{"formula": "Im-3m Ta(110) on P21/c MoO2(010)", "xc": "r2SCAN+rVV10", "work per unit area to separate the interface into two free surfaces [J/m²]": 3.74, "d_min (film–substrate) [Å]": 1.93, "junction contact potential [eV]": -1.19}
{"formula": "cubic FeGe2", "sg": "Fm-3m, cubic", "xc": "DFT-r2SCAN", "PDOS(E_F) of iron 3d orbitals per eV per atom of Fe": 1.00, "PDOS(E_F) of germanium 4s orbitals per eV per atom of Ge": 0.045, "PDOS(E_F) of germanium 4p orbitals per eV per atom of Ge": 0.19}
{"formula": "orthorhombic CaPdIn4", "sg": "Pmma, orthorhombic", "xc": "DFT-r2SCAN", "L* value": 87, "a*": 2, "CIELAB b*": -1, "chroma in the CIE L*a*b* colour space": 2}
{"formula": "orthorhombic Fe2RhPt", "sg": "Pmmm, orthorhombic", "xc": "DFT-r2SCAN", "average partial charge on iron by Bader partitioning [e]": 0.74, "average partial charge on rhodium by Bader partitioning [e]": -0.59, "average partial charge on platinum by Bader partitioning [e]": -0.90}
{"formula": "orthorhombic Sc3NiCu2", "sg": "Cmmm, orthorhombic", "xc": "DFT-PBEsol", "lowest zone-center optical phonon frequency (negative if imaginary) [cm⁻¹]": 47.15}
{"formula": "Cd3ZnSeTe3", "sg": "P3m1", "xc": "DFT (LDA)", "50th-percentile optical transition energy [eV]": 4.072}
{"formula": "tetragonal Cs2HI", "sg": "P4/mbm, tetragonal", "xc": "PET-OMAD-S+D3(BJ) (machine-learned potential)", "remark": "without LO-TO splitting", "highest-frequency Γ mode without LO–TO splitting [cm⁻¹]": 654}
{"formula": "CdGeTeO6", "sg": "P312", "xc": "SCAN", "V/N [Å^3/atom]": 12}
{"formula": "hexagonal RaAl(BO3)F2", "sg": "P-62c, hexagonal", "xc": "DFT-r2SCAN", "B–O nearest-neighbor distance [Å]": 1.37, "Al–O nearest-neighbor distance [Å]": 1.79, "Al–F nearest-neighbor distance [Å]": 1.85, "Ra–F nearest-neighbor distance [Å]": 2.91}
{"formula": "rhombohedral K3Ir2O6", "sg": "R-3, rhombohedral", "xc": "DFT-r2SCAN", "V/N [Å^3/atom]": 16, "lab value": "volume 16.05 Å³/atom (100 K, diffraction)"}
{"formula": "monoclinic Y4Pt2In5", "sg": "P2/m, monoclinic", "xc": "DFT-r2SCAN", "Fermi-level density of states g(E_F) in the presence of SOC [per eV per atom]": 0.56}
{"formula": "monoclinic CuBe4", "sg": "P21/m, monoclinic", "xc": "isotropic Eliashberg theory in r2SCAN", "isotropic Eliashberg T_c (r2SCAN, SOC-corrected where applicable) [K]": 1.4}
{"formula": "triclinic BaCeGd11Cu3O24", "sg": "P1, triclinic", "case": "(0 1 -1) facet", "xc": "DFT-r2SCAN", "surface energy per unit area [J/m²]": 0.8}
{"formula": "tetragonal Ca2MnIr4Ge3", "sg": "P-4m2, tetragonal", "xc": "DFT-r2SCAN", "Mn 3d PDOS per atom integrated over occupied states": 5.6, "occupied Mn 3d band center relative to the Fermi level [eV]": -2.99, "Ir 5d PDOS per atom integrated over occupied states": 8.3, "occupied Ir 5d band center relative to the Fermi level [eV]": -2.97, "Ge 4s PDOS per atom integrated over occupied states": 1.5, "occupied Ge 4s band center relative to the Fermi level [eV]": -9.63}
{"formula": "defect chalcopyrite MgGa2Se4", "case": "(1 0 1) facet", "xc": "r2SCAN+rVV10", "surface energy per unit area [J/m²]": 0.6}
{"formula": "CaAu2Ga6", "sg": "P4/mmm", "xc": "DFT-r2SCAN", "Fermi-level density of states g(E_F) in the presence of SOC [per eV per atom]": 0.38}
{"formula": "triclinic BaFe2(PO4)2", "sg": "P1, triclinic", "xc": "r2SCAN+U", "C45 [GPa]": -1.7, "C46 [GPa]": 7.3, "C56 [GPa]": -4.5}
{"formula": "tetragonal ZnGa2SiAs4", "sg": "I-42m, tetragonal", "case": "electrons in the conduction band", "xc": "r2SCAN + spin-orbit coupling", "300 K Seebeck coefficient when doped to 1e+18 carriers per cubic centimeter [μV K⁻¹]": -344, "300 K Seebeck coefficient when doped to 1e+19 carriers per cubic centimeter [μV K⁻¹]": -163, "300 K Seebeck coefficient when doped to 1e+20 carriers per cubic centimeter [μV K⁻¹]": -59, "300 K Seebeck coefficient when doped to 1e+21 carriers per cubic centimeter [μV K⁻¹]": -43}
{"formula": "Ag3Zn2In2", "sg": "P-1", "xc": "DFT-r2SCAN", "PDOS(E_F) of silver 4d orbitals per eV per atom of Ag": 0.038, "PDOS(E_F) of zinc 3d orbitals per eV per atom of Zn": 0.007, "PDOS(E_F) of indium 5s orbitals per eV per atom of In": 0.079, "PDOS(E_F) of indium 5p orbitals per eV per atom of In": 0.40}
{"formula": "K2Ag2TiS4", "sg": "C222", "xc": "r2SCAN + spin-orbit coupling", "SOC-induced valence-band spin splitting [meV]": 12, "energy separation of the spin-split conduction bands [meV]": 0.00}
{"formula": "tetragonal LaCoRhGe2", "sg": "I-4m2, tetragonal", "xc": "DFT-r2SCAN", "DOS(E_F) [per eV per atom]": 0.57}
{"formula": "cubic NaCrF6", "sg": "Fm-3m, cubic", "xc": "PBEsol+DMFT", "largest long-lived d-shell local moment in the paramagnetic state [μ_B]": 0.968, "max. instantaneous d moment [μ_B]": 1.649}
{"formula": "orthorhombic RbAgMnSe2", "sg": "Cmme, orthorhombic", "xc": "r2SCAN+rVV10 shifted to the HSE06 gap", "n_∞": 2.36, "high-frequency dielectric constant ε_∞": 5.57, "optical constant n at 589 nm": 2.56, "optical anisotropy Δn in the long-wavelength limit": 0.100, "birefringence at 589 nm": 0.178, "direct absorption edge (α = 1 μm⁻¹) [eV]": 2.75}
{"formula": "trigonal PtSeS", "sg": "P3m1, trigonal", "xc": "r2SCAN + spin-orbit coupling", "remark": "The undoped crystal's own electrons and holes change the coefficient by 10 μV/K or more up to 10¹⁸ per cm³ at 300 K, up to 10¹⁹ at 600 K and up to 10²⁰ at 900 K, and the second set's often at heavier doping and lower temperature too. Those values, of which some even have their sign reversed, hang on the gap, and on giving electrons and holes the same relaxation time. r2SCAN usually makes a gap too narrow. HSE06 gives these bands a gap of 0.58 eV", "undoped electrical conductivity over relaxation time along the a axis at 300 K [×10¹⁸ per Ω m s]": 0.014, "undoped electrical conductivity over relaxation time along the a axis at 600 K [×10¹⁸ per Ω m s]": 0.69, "undoped electrical conductivity over relaxation time along the a axis at 900 K [×10¹⁸ per Ω m s]": 3.7, "intrinsic c-axis conductivity per unit relaxation time (σ_c/τ) at T = 300 K [×10¹⁸ per Ω m s]": 0.023, "intrinsic c-axis conductivity per unit relaxation time (σ_c/τ) at T = 600 K [×10¹⁸ per Ω m s]": 0.92, "intrinsic c-axis conductivity per unit relaxation time (σ_c/τ) at T = 900 K [×10¹⁸ per Ω m s]": 4.2}